First-principles data

Within r2SCAN+U, Ra2Cu3O5 in Cmmm is found to have a computed smallest valence-to-conduction band separation at the same k-point of 1.39 eV and a computed band gap with SOC of 1.06 eV.

Within HSE06, triclinic FeOF₃ in #2 is found to have a computed smallest valence-to-conduction band separation at the same k-point of 2.91 eV.

orthorhombic RuCeS₃ in #62 was studied in HSE06, where its computed smallest valence-to-conduction band separation at the same k-point equals 1.14 eV and its computed band gap with SOC equals 0.97 eV.

Within HSE06, Ac2FeAlO6 in Fm-3m is found to have a computed smallest valence-to-conduction band separation at the same k-point of 3.59 eV.

PbMoP2O8 in C2/c was studied in HSE06, where its computed smallest valence-to-conduction band separation at the same k-point equals 1.89 eV.

Within r2SCAN+U, orthorhombic Mn₂Sr₂O₅ in #55 is found to have a computed smallest valence-to-conduction band separation at the same k-point of 1.97 eV.

AmOF in R-3m was studied in r2SCAN, where its computed smallest valence-to-conduction band separation at the same k-point equals 0.75 eV and its computed band gap with SOC equals 0.50 eV.

Within HSE06, KTlUCl6 in P-31c is found to have a computed smallest valence-to-conduction band separation at the same k-point of 3.24 eV.

trigonal CuYTeS in #156 was studied in HSE06, where its computed smallest valence-to-conduction band separation at the same k-point equals 2.50 eV and its computed band gap with SOC equals 1.47 eV.

Within GW (G₀W₀@HSE06), PbSe2 in I4/mcm is found to have a computed smallest valence-to-conduction band separation at the same k-point of 0.90 eV, a renormalisation factor Z at the valence-band maximum of 0.77 and a quasiparticle weight at the conduction band minimum of 0.79.

orthorhombic Pu₂CuTlS₄ in #63 was studied in HSE06, where its computed smallest valence-to-conduction band separation at the same k-point equals 1.55 eV.

orthorhombic Al₄SiC₄ in #62 was studied in HSE06, where its computed smallest valence-to-conduction band separation at the same k-point equals 2.07 eV, its density equals 3.05 g/cc and its energy above the lowest-energy combination of other phases equals 32 meV/atom. When Al4SiC4 (hexagonal, P63mc) is measured, the density is 3.03 g/cm³. When Al4SiC4 (hexagonal wurtzite-type Al4SiC4, P63mc) is measured, the smallest direct gap is 3.2 eV (phase modulated spectroscopic ellipsometry).

Within HSE06, monoclinic VTl₃Br₇ in #5 is found to have a computed smallest valence-to-conduction band separation at the same k-point of 0.71 eV.

Within HSE06, monoclinic Sc₂CO in #15 is found to have a computed smallest valence-to-conduction band separation at the same k-point of 0.23 eV, a computed band gap with SOC of 0.23 eV and a computed SOC-corrected minimum direct gap of 0.23 eV.

hexagonal Ga₄In₂O₉ in #193 was studied in HSE06, where its computed smallest valence-to-conduction band separation at the same k-point equals 3.50 eV and its computed band gap with SOC equals 3.37 eV.

monoclinic Ce₃N₂Te₂ in #12 was studied in HSE06, where its computed smallest valence-to-conduction band separation at the same k-point equals 1.27 eV.